First-principles data

With vdW-DF-cx, we obtain for laitakarite (Bi4Se3) ([1-100] axis strained uniaxially by -4.5%) a mean atomic volume of 30.5 A^3/atom. Experiment gives unstrained Bi4Se3 (R-3m) a volume of 30.08 Å³/atom (diffraction). With r²SCAN, we obtain for LiFeGe (P21/m, monoclinic) a mean atomic volume of 14.6 A^3/atom. Calculations on Fe2PtO6 (Pnnm, orthorhombic) with r2SCAN+U yield a mean atomic volume of 10.8 A^3/atom. With r²SCAN, we obtain for Ho6Co2Ga (Immm, orthorhombic) a mean atomic volume of 23.7 A^3/atom. As measured, it has a volume of 23.72 Å³/atom (diffraction).